DFT results

HSE06 gives beryllium diphosphide (P21/c, monoclinic) an electronic permittivity of 8.02, a refractive index of 2.83, a birefringence of 0.127, a reflectance below the gap of 0.229 and an electronic polarisability of 8.16 Å³ per formula unit.

r2SCAN+U and HSE06 predicts that FeV(PO4)2F2 (P-1, triclinic) has an electronic permittivity of 4.10, an ionic permittivity of 14.9, a refractive index of 2.03, a birefringence of 0.379, a reflectance below the gap of 0.115 and an electronic polarisability of 19.7 Å³ per formula unit.

r²SCAN predicts that YBi2ScO6 (R3, rhombohedral) has an electronic permittivity of 5.17, an ionic permittivity of 25.2, a refractive index of 2.27, a birefringence of 0.053, a reflectance below the gap of 0.151 and an electronic polarisability of 20.6 Å³ per formula unit.

r2SCAN and r2SCAN+rVV10 predicts that AgMg2GaSe4 (I-42m) has an electronic permittivity of 5.54, an ionic permittivity of 2.40, a refractive index of 2.35, a birefringence of 0.061, a reflectance below the gap of 0.163 and an electronic polarisability of 29.0 Å³ per formula unit.

r²SCAN predicts that AgBS2O8 (P4/ncc, tetragonal) has an electronic permittivity of 2.78, an ionic permittivity of 6.81, a refractive index of 1.67, a birefringence of 0.000, a reflectance below the gap of 0.062 and an electronic polarisability of 12.2 Å³ per formula unit.

HSE06 predicts that C2H12F6N2O6P2U2 (P-1) has an electronic permittivity of 2.67, a refractive index of 1.64, a birefringence of 0.077, a reflectance below the gap of 0.058 and an electronic polarisability of 26.8 Å³ per formula unit.

HSE06 gives BaY2S4 (Cmcm, orthorhombic) an electronic permittivity of 5.32, a refractive index of 2.31, a birefringence of 0.039, a reflectance below the gap of 0.156 and an electronic polarisability of 25.3 Å³ per formula unit.

r2SCAN+U and HSE06 predicts that Rb2CrF6 (Fm-3m, cubic) has an electronic permittivity of 2.11, an ionic permittivity of 3.08, a refractive index of 1.45, a birefringence of 0.000, a reflectance below the gap of 0.034 and an electronic polarisability of 9.86 Å³ per formula unit.

HSE06 gives Sm2(CN2)3 (C2/m, monoclinic) an electronic permittivity of 4.06, a refractive index of 2.02, a birefringence of 0.657, a reflectance below the gap of 0.113 and an electronic polarisability of 18.0 Å³ per formula unit.

HSE06 predicts that Sc6SeO12 (R-3, rhombohedral) has an electronic permittivity of 4.14, a refractive index of 2.03, a birefringence of 0.040, a reflectance below the gap of 0.116 and an electronic polarisability of 25.4 Å³ per formula unit.

HSE06 predicts that LaTeCl (P4/nmm, tetragonal) has an electronic permittivity of 7.17, a refractive index of 2.68, a birefringence of 0.226, a reflectance below the gap of 0.208 and an electronic polarisability of 13.7 Å³ per formula unit.

HSE06 gives Sr6YGa(BO3)6 (R-3, rhombohedral) an electronic permittivity of 2.96, a refractive index of 1.72, a birefringence of 0.020, a reflectance below the gap of 0.070 and an electronic polarisability of 36.9 Å³ per formula unit.

In the lab, Bi2Ga4O9 (Pbam) shows a refractive index of 2.113 (at 580 nm, middle principal value, prism method). r²SCAN predicts that mullite-type Bi2Ga4O9 (remark: has imaginary modes) has an electronic permittivity of 4.30, a refractive index of 2.07, a birefringence of 0.060, a reflectance below the gap of 0.122, an electronic polarisability of 24.4 Å³ per formula unit and a highest polar longitudinal frequency of 877 cm-1.

HSE06 gives C16H12Ag2N8 (P-1, triclinic) an electronic permittivity of 2.89, a refractive index of 1.70, a birefringence of 0.300, a reflectance below the gap of 0.067 and an electronic polarisability of 38.9 Å³ per formula unit.

r2SCAN and HSE06 gives half-Heusler GdNiBi an electronic permittivity of 17.9, an ionic permittivity of 2.93, a refractive index of 4.24, a birefringence of 0.000, a reflectance below the gap of 0.382 and an electronic polarisability of 13.9 Å³ per formula unit.

r²SCAN predicts that Li6TeO6 (R-3) has an electronic permittivity of 2.90, an ionic permittivity of 7.80, a refractive index of 1.70, a birefringence of 0.001, a reflectance below the gap of 0.068 and an electronic polarisability of 11.6 Å³ per formula unit.

HSE06 predicts that ZnAl10O16 (R3m) has an electronic permittivity of 2.99, a refractive index of 1.73, a birefringence of 0.015, a reflectance below the gap of 0.072 and an electronic polarisability of 23.9 Å³ per formula unit.

Measurements on SnSe2 (CdI2 type, P-3m1) find a size of the birefringence of 0.38 (single crystal, at 1000 nm). Measurements on SnSe2 (P-3m1) find an electronic permittivity of 9.4 (along c) and a refractive index of 2.88 (at 589 nm, least principal value). HSE06 gives 4H-SnSe2 (P63mc) an electronic permittivity of 8.65, a refractive index of 2.94, a birefringence of 0.458, a reflectance below the gap of 0.243 and an electronic polarisability of 13.5 Å³ per formula unit.

HSE06 predicts that LiAlB2O5 (C2/c, monoclinic) has an electronic permittivity of 2.30, a refractive index of 1.52, a birefringence of 0.070, a reflectance below the gap of 0.042 and an electronic polarisability of 7.26 Å³ per formula unit.

HSE06 gives LaTi3O7 (P21/m, monoclinic) an electronic permittivity of 6.02, a refractive index of 2.45, a birefringence of 0.350, a reflectance below the gap of 0.177 and an electronic polarisability of 19.7 Å³ per formula unit.

HSE06 gives Au3ScO6 (P-1, triclinic) an electronic permittivity of 5.63, a refractive index of 2.37, a birefringence of 0.679, a reflectance below the gap of 0.166 and an electronic polarisability of 19.5 Å³ per formula unit.

HSE06 predicts that Cr2(PO4)Br (P21/c, monoclinic) has an electronic permittivity of 3.42, a refractive index of 1.85, a birefringence of 0.088, a reflectance below the gap of 0.089 and an electronic polarisability of 12.4 Å³ per formula unit.

HSE06 predicts that tritin tetroxide (P42/mbc, tetragonal) has an electronic permittivity of 4.92, a refractive index of 2.22, a birefringence of 0.041, a reflectance below the gap of 0.143 and an electronic polarisability of 15.8 Å³ per formula unit.

HSE06 gives CsSc(SeO3)2 (Pnma, orthorhombic) an electronic permittivity of 3.02, a refractive index of 1.74, a birefringence of 0.146, a reflectance below the gap of 0.073 and an electronic polarisability of 16.7 Å³ per formula unit.